Computed values

Crystal, Symmetry, Case, Method, Mean atomic volume [Å³ per atom], experiment
tetragonal Pt3Rh3Mg4In2, P4/mmm, 1 + 1 superlattice, PET-OMat-S (machine-learned potential), 16.2, -
monoclinic K2Lu(CO3)(PO4), P21/m, -, r2SCAN, 16.4, -
tetragonal Li4UO5, I4/m, -, r2SCAN, 9.9, -
tetragonal HfPd3, I4/mmm, -, r2SCAN, 15.9, HfPd3 (P63/mmc): volume = 15.57 Å³/atom (diffraction)
tetragonal Nd5InTe4, I4/m, -, r2SCAN+rVV10, 32.1, -
CdHg4SeTe4, Imm2, -, Stillinger-Weber (force field), 32.6, -
RbLiSe, P4/nmm, -, PET-OMat-S (machine-learned potential), 27.2, -
Fe2NiP, I-4, -, r2SCAN, 11.1, -
trigonal BiMgSeI3, P3m1, -, r2SCAN+rVV10, 34.6, -
orthorhombic RbPbCuF6, Imma, -, r2SCAN+U, 16.6, -
tetragonal Tl3ReClF6, P4/mbm, -, r2SCAN, 20.0, -
monoclinic C14H10BrN3, Cc, -, r2SCAN+rVV10, 10.9, -
iridarsenite (IrAs2), P21/c, -, r2SCAN, 17.6, volume = 17.34 Å³/atom (diffraction)
HfTiPd6, Fm-3m, -, r2SCAN, 15.4, -
cubic Sc6Al2NO, Fm-3m, -, HSEsol, 16.4, -
rhombohedral BaCu4P2, R-3m, -3% biaxial strain in the (0001) plane, PBEsol, 15.5, -